Within DFT (PBEsol), CdGa2O4 (Imma) is found to have a shear sound speed (polycrystalline) of 3.158 km/s and a Debye temperature (elastic) of 468.9 K.

Within r2SCAN meta-GGA, RbLi2BiI6 (R-3) is found to have a non-SOC r2SCAN band gap of 3.32 eV.

CaAg2In (Fm-3m) (under an applied pressure of 3 GPa) was studied in HSE06 hybrid DFT, where its theoretical energy band gap equals 0.00 eV.

In2AlPSb2 (I-4m2) was studied in DFT (PBEsol), where its elastic modulus C33 equals 77.32 GPa, its elastic modulus C44 equals 33.68 GPa, its ν_VRH equals 0.286, its estimated Vickers hardness (empirical correlation) equals 3.984 GPa, its longitudinal sound velocity vl (polycrystalline) equals 4.210 km/s and its shear sound speed (polycrystalline) equals 2.304 km/s.

Within r2SCAN with spin–orbit coupling, holes in Cu2ZnSiTeSe3 (Cm) (remark: The undoped crystal's own electrons and holes change the coefficient by 10 μV/K or more up to 10¹⁸ per cm³ at 600 K and up to 10¹⁹ at 900 K, and the second set's often at heavier doping and lower temperature too. Those values, of which some even have their sign reversed, hang on the gap, and on giving electrons and holes the same relaxation time. r2SCAN usually makes a gap too narrow. HSE06 gives these bands a gap of 1.27 eV) is found to have a thermopower at 900 K for a doping level of 1e+18 cm⁻³ of -4 μV K⁻¹, a thermopower at 900 K for a doping level of 1e+19 cm⁻³ of 472 μV K⁻¹, a thermopower at 900 K for a doping level of 1e+20 cm⁻³ of 316 μV K⁻¹ and a thermopower at 900 K for a doping level of 1e+21 cm⁻³ of 159 μV K⁻¹.

Within DFT (PBEsol), KBa2TlI6 (R3) is found to have a min. optical phonon freq. at Γ (imag. as negative) of 21.05 cm-1, a mean electronic dielectric constant ε∞ of 3.567, a directionally averaged long-wavelength refractive index of 1.889 and a birefringence (ne − no) of -0.024.

NiSi(212)/Si(001) contact with Sb dopant atoms on interfacial Si sites (1.69×10¹⁴/cm²) was studied in r2SCAN meta-GGA (remark: the contact is strongly strained; the reference site may not be converged; a lone dopant may differ; an idealized interface; this method failed its lab check), where its interface segregation energy E_seg with respect to bulk Si equals -0.94 eV, its impurity segregation energy (interface minus bulk NiSi) equals -1.24 eV and its partitioning energy (bulk NiSi minus bulk Si) equals 0.30 eV.

Holes in CuGa3As2Se2 (P-4m2) was studied in HSE06 with spin–orbit coupling, where its maximum S²σ/τ at 300 K equals 7.8 ×10¹⁰ W/(m K² s), its maximum S²σ/τ at 600 K equals 22 ×10¹⁰ W/(m K² s) and its maximum S²σ/τ at 900 K equals 41 ×10¹⁰ W/(m K² s).

Within r2SCAN+rVV10, Ba4As (Cm) is found to have an electron occupation of the 5p subshell per barium atom of 6.0, an EF-referenced center of mass of the occupied Ba 5p partial DOS of -14.59 eV, an electron occupation of the 4s subshell per arsenic atom of 1.9, an EF-referenced center of mass of the occupied As 4s partial DOS of -10.09 eV, an electron occupation of the 4p subshell per arsenic atom of 5.0 and an EF-referenced center of mass of the occupied As 4p partial DOS of -2.24 eV.

SrGa2Si2 (P-3m1) was studied in r2SCAN meta-GGA, where its bare Drude plasma energy equals 2.69 eV, its minimum principal-axis bare plasma energy ħω_p,min equals 2.19 eV, its lowest plasmon energy equals 0.74 eV, its energy width of the transparent range above the plasmon equals 0.00 eV, its solar energy absorption of an opaque layer equals 54 % and its T_vis of a 10 nm film equals 27 %.

Interstitial Cu in LaCuS2 (P21/c) was studied in DD-RSH-CAM, where its (1+/0) charge transition level above the VBM equals 2.44 eV and its (1+/0) charge transition level below the CBM equals 0.02 eV.

Within r2SCAN meta-GGA, Li2IrTeSe5 (P212121) is found to have a ρ of 6.34 g/cc, a formation energy with respect to competing phases of 41 meV atom⁻¹, a cohesive energy of the solid of 3.39 eV atom⁻¹ and a Fermi-level density of states of 0.40 per eV per atom.

AgZnGa (P3m1) was studied in r2SCAN+D3(BJ)-ATM, where its volume equals 16.0 Å3/atom.

Electrons in cubic ZnIn2S4 (Fd-3m) was studied in HSE06 with spin–orbit coupling, where its thermopower at 600 K for a doping level of 1e+18 cm⁻³ equals -359 μV K⁻¹, its thermopower at 600 K for a doping level of 1e+19 cm⁻³ equals -182 μV K⁻¹ and its thermopower at 600 K for a doping level of 1e+20 cm⁻³ equals -117 μV K⁻¹.

Within r2SCAN+rVV10 shifted to the HSE06 gap, Ta2Sb2S7 (Imm2) is found to have a RI at 589 nm (along a) of 3.02, a refractive index along the b axis at 589 nm of 4.48 and a refractive index nc at 589 nm of 2.40.

Within r2SCAN+rVV10, Ba2Ni3 (P-3m1) is found to have a formation enthalpy of 0.00 eV atom⁻¹.

Experiment gives Ta2O5 (Pmmm) a volume of 12.73 Å³/atom (diffraction). Ta2O5 (Pmmn) was studied in PET-OMAD-S (machine-learned potential) (remark: doubtful), where its volume equals 13.8 Å3/atom.

Within r2SCAN meta-GGA, La2Co2Al (C2/c) is found to have a modulus of rigidity (G) of 18.4 GPa, a Young's modulus of 50.0 GPa, a lateral contraction ratio ν of 0.36, a ρ of 6.73 g/cc, a hydrostatic bulk modulus of 58.8 GPa and a universal elastic anisotropy index of 0.65.

CaRuC (P4/nmm) was studied in DFT (PBEsol), where its volume equals 18.5 Å3/atom.

Within r2SCAN meta-GGA, TaAl14 (P4_2/mnm) is found to have a mean Bader charge on tantalum atoms of -1.39 e and a mean Bader charge on aluminum atoms of 0.10 e.

Cu3S2 (R32) was studied in DFT (PBEsol), where its average DOS within approximately ±0.4 eV of the Fermi level equals 0.717 states/eV per atom.

Within HSE06 hybrid DFT, an indium monovacancy (V_In) in Zn3InGaO6 (R3m) (remark: further charges may be stable) is found to have a (2+/1+) charge transition level below the CBM of 2.62 eV, a (1+/0) charge transition level below the CBM of 2.16 eV, a (0/2-) charge transition level above the VBM of 1.42 eV and a (0/2-) charge transition level below the CBM of 1.38 eV.

Within r2SCAN+rVV10, C4H8Br2CdN8 (P2_1/c) is found to have a conduction-band density-of-states effective mass of 0.74 mₑ, a CB effective density of states at 300 K of 1.6e+19 cm⁻³, a ΔE to next CB of 0.11 eV, a hole effective mass mh* of 1.3 mₑ, a density of states effective mass of holes of 4.9 mₑ and a Nv at 300 K of 2.7e+20 cm⁻³.

Within r2SCAN meta-GGA, Hf4Ni2SbAs (Pm) is found to have an interband part of Im ε(ω) at a photon energy of 0.5 eV of 54, an interband part of Im ε(ω) at a photon energy of 0.75 eV of 48, an interband part of Im ε(ω) at a photon energy of 1 eV of 31, an interband part of Im ε(ω) at a photon energy of 1.25 eV of 21, an interband part of Im ε(ω) at a photon energy of 1.5 eV of 16 and an interband part of Im ε(ω) at a photon energy of 2 eV of 14.

Within r2SCAN meta-GGA, Sr6GeO8 (Fm-3m) (temp. 300 K) is found to have a 3rd-order/2nd-order force ratio in percent for thermal displacements with classical statistics of 17, a four-phonon scattering as a percentage of all scattering of heat-carrying phonons of 6 and a percentage contribution of tunneling to thermal conductivity of 10.

Within HSE06 hybrid DFT, a beryllium-vacancy complex (Be_C–V_C) in cubic diamond (C) (remark: shallow levels aren't counted) is found to have a highest stable charge state of 1 e.

Within r2SCAN meta-GGA, RbNaReH9 (Pnma) is found to have a mean Bader charge on rubidium atoms of 0.84 e, a mean Bader charge on sodium atoms of 0.88 e, a mean Bader charge on rhenium atoms of 1.22 e and a mean Bader charge on hydrogen atoms of -0.33 e.

Within r2SCAN meta-GGA, V3CP (Cmcm) is found to have a σ_abs/V for a small spherical nanoparticle in water at λ = 400–700 nm of 15 μm²/μm³ and a σ_abs/V for a small spherical nanoparticle in water at λ = 700–1350 nm of 4.4 μm²/μm³.

Experiment gives unstrained MgO (Fm-3m) a band gap of 7.77 eV (reflectance). MgO (Fm-3m) (+1.2% biaxial strain in the (110) plane) was studied in HSE06 hybrid DFT, where its theoretical smallest direct gap equals 6.328 eV.

Within r2SCAN meta-GGA, Ba3Sr6Pt (R-3m) is found to have a dNN(Sr–Pt) of 2.99 Å and a dNN(Ba–Sr) of 4.38 Å.

Within DFT (PBEsol), TiTaMnNi (F-43m) is found to have a formation enthalpy of -0.26 eV atom⁻¹.

Sr2Au2In (P4/mbm) was studied in r2SCAN meta-GGA, where its real permittivity ε′ at 633 nm equals -3.6 and its ε2 at 633 nm equals 13.